Calculations on HfMo$_2$ in Fd$\bar{3}$m with vdW-DF2 yield an energy of formation of -0.15 eV per atom. In experiments on it, the formation enthalpy is -19.2 kJ/mol (powder, high-temperature direct synthesis calorimetry).
With r²SCAN, we obtain for Sc$_2$RuIr in P4/mmm an elastic constant (C11) of 268 GPa, an elastic constant (C12) of 127 GPa, an elastic constant (C13) of 106 GPa, an elastic constant (C33) of 286 GPa, an elastic constant (C44) of 70.7 GPa and an elastic constant (C66) of 93.2 GPa.
With r²SCAN, we obtain for LaAgAuAl$_2$ in I$\bar{4}$m2 a field gradient Vzz (La) of 1.80 ×10²¹ V/m², a field gradient's asymmetry (La) of 0.00, a quadrupole coupling size (La) of 8.94 MHz, a highest NQR line (La) of 1.92 MHz, a field gradient Vzz (Ag) of -1.97 ×10²¹ V/m² and a field gradient's asymmetry (Ag) of 0.00.
With LDA, we obtain for a (010)-oriented Be$_2$ZnSe$_3$ surface in Cc (16.9 Å slab) a surface ionization energy of 5.99 eV.